ordered Na0.5Li0.5MgF3 (R3, #146)
functional: r2SCAN meta-GGA
average volume per atom: 11 Å³ per atom

ordered ZrNI0.5Br0.5 (Pmm2, #25)
functional: r²SCAN+D4
average volume per atom: 23 Å³ per atom

rock-salt lead selenide, under biaxial strain of -1.5% in the (111) plane
functional: GGA-PBEsol
average volume per atom: 28 Å³ per atom
measured: unstrained PbSe (Fm-3m): volume = 28.71 Å³/atom (diffraction)

ScTcC2 (R-3m)
functional: r2SCAN meta-GGA
average volume per atom: 11 Å³ per atom

Ag2Hf (I4/mmm, #139)
functional: GGA-PBEsol
average volume per atom: 18 Å³ per atom

CaSb2Zn2 (P-3m1, #164), under biaxial strain of +2% in the (0001) plane
functional: r2SCAN meta-GGA
average volume per atom: 26 Å³ per atom
measured: unstrained CaSb2Zn2 (P-3m1): volume = 25.50 Å³/atom (diffraction)

BIr3La (Pm-3m, #221)
functional: GGA-PBE
average volume per atom: 16 Å³ per atom

ordered Cd0.5Zn0.5Se0.5Te0.5 (P3m1, #156)
functional: GGA-PBEsol
average volume per atom: 28 Å³ per atom